Reported measurements

Researchers measured MgTiO3 (LiNbO3-type, R3c, hexagonal axes, 30 atoms per cell, quenched from 21 GPa and 1600 °C, measured at ambient pressure, powder X-ray diffraction) and found that its unit cell volume is 306.2 Å³, or 10.21 Å³ per atom.

Researchers measured V3Au (Pm-3m, Z = 1, diffraction) and found that its unit cell volume is 62.29 Å³, or 15.57 Å³ per atom.

Researchers measured CaCu3Ti4O12 (A-site ordered cubic perovskite, Im-3, Z = 2, powder XRD with internal Si standard) and found that its unit cell volume is 403.8 Å³, or 10.10 Å³ per atom.

Researchers measured Ba5Ta4O15 (Ba5Ta4O15 type, P-3m1, 24 atoms per cell) and found that its unit cell volume is 341.1 Å³, or 14.21 Å³ per atom.

When NaPrSe2 (NaFeO2 type, R-3m, hexagonal axes, Z = 3) is measured, the unit cell volume is 327.8 Å³, or 27.32 Å³ per atom.

Researchers measured YbCdCu4 (F-43m, 24 atoms per cell, powder XRD) and found that its unit cell volume is 363.2 Å³, or 15.13 Å³ per atom.

When Y6Al4Pt13 (Im-3m, 46 atoms per cell, 293 K, diffraction) is measured, the unit cell volume is 841.8 Å³, or 18.30 Å³ per atom.

Researchers measured HfPt (CsCl type, Pm-3m, Z = 1) and found that its unit cell volume is 38.01 Å³, or 19.01 Å³ per atom.

When SrV3O7 (Pmmn, Z = 2, 315 K, diffraction) is measured, the unit cell volume is 296.7 Å³, or 13.48 Å³ per atom.

When SiO2 (P41212, Z = 4, 338 K, diffraction) is measured, the unit cell volume is 172.8 Å³, or 14.40 Å³ per atom.

When Mg5H10C4O18 (P21/c, 74 atoms per cell, diffraction) is measured, the unit cell volume is 690.1 Å³, or 9.33 Å³ per atom.

Researchers measured NH13HgC6O2Se (P21, Z = 2, 293 K, diffraction) and found that its unit cell volume is 534.5 Å³, or 11.13 Å³ per atom.

When HC (Pbca, 48 atoms per cell, 150 K, diffraction) is measured, the unit cell volume is 494.3 Å³, or 10.30 Å³ per atom.

When Nb (bcc, Im-3m, 2 atoms per cell) is measured, the unit cell volume is 36.17 Å³, or 18.08 Å³ per atom.

Researchers measured B5H4CF2 (Pbcn, 96 atoms per cell, 153 K, diffraction) and found that its unit cell volume is 950.6 Å³, or 9.90 Å³ per atom.

When TaNi2 (I4/mmm, 6 atoms per cell, diffraction) is measured, the unit cell volume is 78.64 Å³, or 13.11 Å³ per atom.

Researchers measured C8H4BrF2N (P-1, Z = 2, 100 K, diffraction) and found that its unit cell volume is 394.9 Å³, or 12.34 Å³ per atom.

When KMgH3 (Pm-3m, Z = 1, 20 K, low-temperature X-ray powder diffraction) is measured, the unit cell volume is 64.46 Å³, or 12.89 Å³ per atom.

Researchers measured FeCo2Ge (Fm-3m, Z = 4) and found that its unit cell volume is 188.9 Å³, or 11.81 Å³ per atom.

Researchers measured FeH10S2N4O8 (P-1, 25 atoms per cell, 120 K, diffraction) and found that its unit cell volume is 219.4 Å³, or 8.78 Å³ per atom.

When Al2Fe3Si3O12 (Ia-3d, 160 atoms per cell, 100 K, diffraction) is measured, the unit cell volume is 1526 Å³, or 9.54 Å³ per atom.

Researchers measured Li2P12Pb9O40 (P-1, 63 atoms per cell, 296 K, diffraction) and found that its unit cell volume is 865.2 Å³, or 13.73 Å³ per atom.

When Mn2O3 (bixbyite, cubic, Ia-3, Z = 16) is measured, the unit cell volume is 833.5 Å³, or 10.42 Å³ per atom.

Researchers measured Y2Fe17 (Th2Ni17 type, P63/mmc, 38 atoms per cell) and found that its unit cell volume is 513.7 Å³, or 13.52 Å³ per atom.

When Ca3Al2N4 (P21/c, Z = 4, 293 K, diffraction) is measured, the unit cell volume is 493.7 Å³, or 13.71 Å³ per atom.

Researchers measured Am (Fm-3m, 4 atoms per cell, diffraction) and found that its unit cell volume is 117.2 Å³, or 29.30 Å³ per atom.

When Mo6Se6 (M2Mo6X6 type, hexagonal, P63/m, Z = 1) is measured, the unit cell volume is 268.1 Å³, or 22.34 Å³ per atom.

When TiPd2Sn (I4/mmm, 8 atoms per cell, polycrystal, low-temperature powder XRD) is measured, the unit cell volume is 127.3 Å³, or 15.91 Å³ per atom.

Researchers measured Y2Zn17 (R-3m, hexagonal axes, 57 atoms per cell, diffraction) and found that its unit cell volume is 916.1 Å³, or 16.07 Å³ per atom.

Researchers measured MgCu2SiS4 (Pmn21, Z = 2, 293 K, diffraction) and found that its unit cell volume is 301.3 Å³, or 18.83 Å³ per atom.

When CaC2 (I4/mmm, 6 atoms per cell) is measured, the unit cell volume is 96.54 Å³, or 16.09 Å³ per atom.

When Th2N3 (P-3m1, Z = 1, 298 K, diffraction) is measured, the unit cell volume is 80.86 Å³, or 16.17 Å³ per atom.